Task: estimate the PET-MAD-S 1.6 (machine-learned potential) result for tetragonal CaF2MgS [P4mm, No. 99].
Answer: formation energy -3.23 eV/atom

Q: What does r2SCAN give for orthorhombic C3Cr7?
A: The formation energy is 0.07 eV/atom.
In experiments on it, the formation enthalpy is -149.2 kJ/mol, or -0.1546 eV/atom (298 K, adiabatic oxygen combustion calorimetry).

Q: What does SOGGA give for Li2BaMg2Ge2 [R-3m]?
A: The formation energy is -0.44 eV/atom.

Task: estimate the LDA result for CdTeSe2 [C2/m].
Answer: formation energy -0.19 eV/atom

Q: What does r2SCAN give for LaAcFeN3 [P21/m]?
A: The formation energy is -1.01 eV/atom.

Q: What does r2SCAN give for Pt2Ni2CuRu3 [I4mm]?
A: The formation energy is 0.13 eV/atom.

Task: estimate the r2SCAN+rVV10 result for PbPtBr6 [C2/c].
Answer: formation energy -0.62 eV/atom

Q: What does PET-OMAD-S (machine-learned potential) give for Ga5P2As2Sb [Imm2]?
A: The formation energy is -0.29 eV/atom.

Q: What does B3LYP give for cubic Ge16Mg31Sr [I-43m, No. 217]?
A: The formation energy is -0.41 eV/atom.

Q: What does r2SCAN give for rhombohedral Al3NiS6 [R-3, No. 148]?
A: The formation energy is -0.94 eV/atom.

Task: estimate the r2SCAN+D4 result for marcasite FeTe2 [Pnnm, No. 58].
Answer: formation energy -0.10 eV/atom
As measured, it has a formation enthalpy of -17.2 kcal/mol (298 K).

Task: estimate the r2SCAN result for trigonal Rb2S4ScY [P-3m1, No. 164].
Answer: formation energy -2.08 eV/atom